LDA (VWN) predicts that tetragonal Pt₂AlGaGe₂ (platinum aluminum gallium germanide) in P4̄m2, no. 115 has a theoretical band gap of 0.00 eV.
DFT-PBEsol gives GeS2 in I-42d (+2.4% uniaxial strain along [110]) a theoretical band gap of 2.42 eV. As measured, unstrained GeS2 (phase not stated) has a band gap of 3.4 eV.
vdW-DF3-opt2 gives orthorhombic La₂Ge₃Te₅Se₃S₂ in Pmn2₁, no. 31 a theoretical band gap of 0.00 eV.
DFT-HSE06 predicts that monoclinic AgS₂ (silver sulfide) in P2₁/c, no. 14 has a theoretical band gap of 2.11 eV.
r2SCAN+SOC predicts that tetragonal Pb₄S₂SeTe in P4mm, no. 99 (ε_[100] = +4.5%, uniaxial) has a theoretical band gap of 0.00 eV.
DFT-HSE06 predicts that rhombohedral GaIn₆N₂As₅ in R3m, no. 160 has a theoretical band gap of 0.00 eV.
r2SCAN+rVV10 gives trigonal Fr₃K(TeO₃)₂ in P3̄m1, no. 164 a theoretical band gap of 3.69 eV.
AM05 predicts that orthorhombic In₂AsSb in Pmc2₁, no. 26 has a theoretical band gap of 0.00 eV. Measurements on InAs0.50Sb0.50 (alloy, zinc blende, F-43m) find a band gap of 0.11 eV (film, 5 K, magneto-infrared transmission).
DFT-r2SCAN predicts that monoclinic YbBeH₄ (ytterbium beryllium hydride) in C2/c, no. 15 has a theoretical band gap of 0.00 eV.
DFT-r2SCAN predicts that orthorhombic Li₂SnSe₃ (lithium tin selenide) in Imm2, no. 44 has a theoretical band gap of 1.37 eV.
an optimally tuned hybrid with spin-orbit coupling gives NaInS2 in Pna21 a theoretical band gap of 3.99 eV. Experimentally, NaInS2 (R-3m) has a band gap of 2.3 eV.
DFT-HSE06 gives monoclinic CuSi₂P₃ in Cc, no. 9 a theoretical band gap of 0.98 eV.
DD-RSH-CAM gives 2H-tin disulfide (+2.4% strain along the [112̄0] axis, no transverse cell relaxation) a theoretical band gap of 2.33 eV. In experiments on unstrained SnS2 (hexagonal, P-3m1), the band gap is 2.3 eV.
DFT-r2SCAN predicts that tetragonal Ba₂MgAu₄Si₃ (barium magnesium gold silicide) in P4̄m2, no. 115 has a theoretical band gap of 0.00 eV.
SCAN gives tetragonal Mg₅SeTe₄ in I4̄m2, no. 119 ((001) plane strained biaxially by -3%) a theoretical band gap of 2.71 eV.
DFT-r2SCAN gives tetragonal Mg₂CoIr₅B₂ (magnesium cobalt iridium boride) in P4/mbm, no. 127 a theoretical band gap of 0.00 eV.